Calculated properties

trigonal Na2BaHgSb2 (P3m1) by PBEsol, quasi-harmonic to first order, at constant pressure, with the electrons' part, if any => heat capacity at constant pressure at 300 K by PBEsol 151.8 J/(mol K)
B1 ScN by DFT (PBEsol) => mean linear thermal expansion coefficient at 300 K 7.636 10⁻⁶/K, mean Grüneisen parameter at 300 K 1.752, heat capacity at constant pressure at 300 K 38.16 J/(mol K), entropy at 298.15 K 29.90 J/(mol K); vs experimental value: linear thermal expansion coefficient = 8.4 10⁻⁶/K (face-centred cubic, 293 to 1343 K), heat capacity = 37 J/(mol K), standard entropy = 30 J/(mol K)
rocksalt YSe by DFT (PBEsol) => mean linear thermal expansion coefficient at 300 K 13.08 10⁻⁶/K, mean Grüneisen parameter at 300 K 1.982, heat capacity at constant pressure at 300 K 49.52 J/(mol K), entropy at 298.15 K 74.90 J/(mol K)
tetragonal NaLaS4 (P4/nbm), element: Na by PBEsol, harmonic => ratio of the lowest phonon gap's upper edge to its lower (1 if there is no gap) by PBEsol 1.84, zero-point energy by PBEsol 34.6 meV per atom, vibrational entropy at 298 K by PBEsol 196.8 J/(mol K), mean frequency of Na's vibrations by PBEsol 124 cm⁻¹, mean force constant of Na by PBEsol 23 N/m, root-mean-square displacement of Na along one axis at 0 K by PBEsol 0.0805 Å
tetragonal NaRuAs (P4/nmm) by PBEsol, harmonic, at constant volume => harmonic heat capacity at 298 K by PBEsol 69.9 J/(mol K)
RhIrAl2 (P4/mmm) by PET-OMAD-S (machine-learned potential) => lowest optical phonon at the zone centre (negative if imaginary) 122.8 cm⁻¹, mean linear thermal expansion coefficient at 300 K 8.850 10⁻⁶/K, mean Grüneisen parameter at 300 K 1.974, heat capacity at constant pressure at 300 K 90.72 J/(mol K), entropy at 298.15 K 105.68 J/(mol K)
cubic Hg2Ta2O7 (Fd-3m) by a learned potential, harmonic, at constant volume, on a structure that the potential relaxed and DFT didn't => harmonic heat capacity at 298 K by a learned potential 220 J/(mol K)
hexagonal Mg2Ir3Ge (P6_3/mmc) by PBEsol, quasi-harmonic to first order, at constant pressure, with the electrons' part, if any => heat capacity at constant pressure at 300 K by PBEsol 147.6 J/(mol K)
tetragonal Zr2RuSi2 (P4/mbm) by PBEsol, harmonic, at constant volume => harmonic heat capacity at 298 K by PBEsol 110.0 J/(mol K)
orthorhombic Co2NiBe3 (Cmcm), element: Ni by r2SCAN, harmonic, at constant volume => harmonic heat capacity at 298 K by r2SCAN 113.4 J/(mol K)
ZnO (F-43m), at 6 GPa by DFT (PBE) => mean linear thermal expansion coefficient at 300 K 2.344 10⁻⁶/K, mean Grüneisen parameter at 300 K 0.392, heat capacity at constant pressure at 300 K 39.96 J/(mol K), entropy at 298.15 K 45.32 J/(mol K); vs experimental value: ZnO (P63mc) at ambient pressure: Grüneisen parameter = 0.81; ZnO (hexagonal, P63mc) at ambient pressure: linear thermal expansion coefficient = 4 10⁻⁶/K (single crystal, whisker); ZnO (zincite, P63mc) at ambient pressure: heat capacity = 40.25 J/(mol K) (298 K), standard entropy = 43.64 J/(mol K) (298 K)
niccolite (NiAs) by DFT (PBEsol) => lowest optical phonon at the zone centre (negative if imaginary) 116.0 cm⁻¹, mean linear thermal expansion coefficient at 300 K 12.12 10⁻⁶/K, thermal expansion coefficient across the c axis at 300 K 10.74 10⁻⁶/K, thermal expansion coefficient along the c axis at 300 K 14.87 10⁻⁶/K, mean Grüneisen parameter at 300 K 1.970, heat capacity at constant pressure at 300 K 48.74 J/(mol K)
rhombohedral Ba2CuO2Cl (R-3m) by DFT (PBEsol) => lowest optical phonon at the zone centre (negative if imaginary) 45.62 cm⁻¹, mean linear thermal expansion coefficient at 300 K 11.84 10⁻⁶/K, mean Grüneisen parameter at 300 K 1.114, heat capacity at constant pressure at 300 K 135.60 J/(mol K), entropy at 298.15 K 206.10 J/(mol K)
orthorhombic LiMg2Pt2 (Immm) by PBEsol, harmonic => ratio of the lowest phonon gap's upper edge to its lower (1 if there is no gap) by PBEsol 1.12, zero-point energy by PBEsol 37.8 meV per atom, vibrational entropy at 298 K by PBEsol 162.0 J/(mol K)
cubic Ti3AlB (Pm-3m) by DFT (PBEsol) => lowest optical phonon at the zone centre (negative if imaginary) 198.0 cm⁻¹, mean linear thermal expansion coefficient at 300 K 6.390 10⁻⁶/K, mean Grüneisen parameter at 300 K 1.148, heat capacity at constant pressure at 300 K 105.10 J/(mol K), entropy at 298.15 K 115.50 J/(mol K)
CsSbTeO6 (Imma) by PET-OMAD, quasi-harmonic to first order, at constant pressure (on a structure that the potential relaxed and DFT didn't) => heat capacity at constant pressure at 300 K by a learned potential 176.4 J/(mol K)
half-Heusler YNiSb by r2SCAN+rVV10, harmonic => vibrational entropy at 298 K by r2SCAN 102.6 J/(mol K), lowest phonon among the waves that double the cell (negative if imaginary) by r2SCAN 97 cm⁻¹, highest phonon at Γ without the LO shift by r2SCAN 202 cm⁻¹, mean phonon frequency by r2SCAN 154 cm⁻¹, zero-point energy by r2SCAN 28.6 meV per atom, ratio of the lowest phonon gap's upper edge to its lower (1 if there is no gap) by r2SCAN 1.04
tetragonal Hf2MoGe2 (P4/mbm), element: Ge by PBEsol, harmonic, at constant volume => harmonic heat capacity at 298 K by PBEsol 117.0 J/(mol K)
Pd2AgH2 (P3m1) by a learned potential, harmonic, at constant volume, on a structure that the potential relaxed and DFT didn't => harmonic heat capacity at 298 K by a learned potential 83.0 J/(mol K)
cubic Ru2P (Fm-3m) by DFT (PBE) => lowest optical phonon at the zone centre (negative if imaginary) 196.9 cm⁻¹, mean linear thermal expansion coefficient at 300 K 7.686 10⁻⁶/K, mean Grüneisen parameter at 300 K 2.085, heat capacity at constant pressure at 300 K 71.40 J/(mol K), entropy at 298.15 K 90.63 J/(mol K)
tetragonal MgSnSb2 (P-4m2) by PBEsol, quasi-harmonic to first order, at constant pressure, with the electrons' part, if any => heat capacity at constant pressure at 300 K by PBEsol 95.6 J/(mol K)
AlB2-type TiB2 (P6/mmm) by DFT (PBEsol) => entropy at 298.15 K 27.117 J/(mol K); vs experimental value: standard entropy = 28.5 J/(mol K) (hexagonal, 298 K)
rocksalt MgS (Fm-3m) by DFT (PBEsol) => mean linear thermal expansion coefficient at 300 K 14.96 10⁻⁶/K, mean Grüneisen parameter at 300 K 1.650, heat capacity at constant pressure at 300 K 46.00 J/(mol K), entropy at 298.15 K 50.52 J/(mol K); vs experimental value: linear thermal expansion coefficient = 14.6 10⁻⁶/K (cubic), heat capacity = 45.6 J/(mol K) (298.15 K, evaluated compilation), standard entropy = 50.33 J/(mol K) (298.15 K)
K (Im-3m), at 2 GPa by DFT (PBEsol) => mean linear thermal expansion coefficient at 300 K 22.61 10⁻⁶/K, mean Grüneisen parameter at 300 K 0.873, heat capacity at constant pressure at 300 K 25.60 J/(mol K), entropy at 298.15 K 54.55 J/(mol K); vs experimental value: K (Im-3m) at ambient pressure: linear thermal expansion coefficient = 83 10⁻⁶/K (295 K), Grüneisen parameter = 1.34 (298 K, from thermal expansion data), heat capacity = 29.6 J/(mol K) (298.15 K, evaluated compilation), standard entropy = 15.2 cal/(mol K) (298 K, heat capacity integration)